DFT results

body-centered tetragonal In(101)/marcasite-type CuSe₂(010) interface, fit 2; r2SCAN+rVV10; interface separation energy 1.19 J/m2; shortest interatomic distance across the interface 2.55 Å; Φ(film) − Φ(substrate) -1.20 eV
Ba1 Fe2 H6 (P6/mmm, #191); DFT-r2SCAN; solar absorptivity of the opaque material 71 %; visible transmittance T_vis at a film thickness of 10 nm 61 %; spectral extent of optical hyperbolicity 0.19 eV; mean imaginary dielectric constant ε₂ due to interband transitions at wavelengths of 800 to 2500 nm 6.3
Fe1 Ta2 W1 (Fm3̄m, #225); DFT-r2SCAN; interband imaginary permittivity ε″ at 3 eV 19; interband imaginary permittivity ε″ at 5 eV 14
Co1 Cs1 Np1 S3 (Cmcm, #63); r2SCAN+rVV10; E_hull 0.0 meV atom⁻¹; crystal binding energy relative to isolated atoms 4.82 eV atom⁻¹; ρ 5.60 g/cm3; formation enthalpy with spin-orbit coupling -1.487 eV atom⁻¹
Co1 Ir3 Ru1 (C2/m, #12); DFT-r2SCAN; Fermi-level DOS including spin-orbit effects 0.90 per eV per atom; E_coh (SOC) 5.98 eV atom⁻¹
Ir1 Sc3 Zn1 (Cmcm, #63); DFT-r2SCAN; volume per atom 19.2 Å³ per atom
Ag1 Al2 Br8 K1 (P3̄, #147); r2SCAN+rVV10; Br 4p-band center vs. VBM (occupied states) -2.07 eV
D022 NbAl₃; WC; lowest optical-branch frequency at the BZ center (negative for an imaginary mode) 171.0 cm-1
Ag3PS4 (P-43m), +1.5% biaxial strain in the (111) plane; PET-MAD-S 1.6 (machine-learned potential); volume per atom 22.2 Å³ per atom [observed: unstrained Ag3PS4 (Pmn21): volume 21.32 Å³/atom (diffraction)]
KTaO₃/BaSn₀.₇₅Ti₀.₂₅O₃ heterojunction grown on KNbO₃(001); a dielectric-dependent hybrid + SOC; barrier height for holes going from the first layer to the second layer 0.354 eV; theoretical band gap of the first layer 3.76 eV; theoretical band gap of the second layer 4.71 eV
Hf3 N6 Ta2 W1 (P3m1, #156); DFT-r2SCAN; theoretical Eg 0.00 eV
Ni3GaSn5 (C2/m); DFT-r2SCAN; n(Sn 5s) per atom summed over filled states 1.6; Sn 5s-band center vs. EF (occupied states) -7.38 eV; n(Sn 5p) per atom summed over filled states 2.5; Sn 5p-band center vs. EF (occupied states) -3.32 eV
Cu4HfS4 (I-42m); DFT-r2SCAN (remark: signs depend on the cell's orientation); electronic EO coefficient r41^el 3.54 pm/V; electronic EO coefficient r63^el 3.45 pm/V
B4 O7 Sr1 (Pnma, #62); G0W0 with the Bethe-Salpeter equation (from r2SCAN) (remark: estimated for the indirect exciton, with the direct one at 9.59 eV); theoretical Eg^opt (G0W0+BSE) 9.37 eV [observed: B4 O7 Sr1 (orthorhombic Pmn21): optical gap 10.33 eV (optical absorption edge)]
V2O5 (C2/m), Ti on V's site; r2SCAN+rVV10 with HSE06 band edges; 0–0 transition energy for electron capture starting from charge state 0 1.93 eV
(110)-oriented B4 Os1 U1 surface (Cmmm, #65), terminated by 2 B over U; DFT-r2SCAN; tensile surface stress τ averaged over in-plane directions 3.8 N/m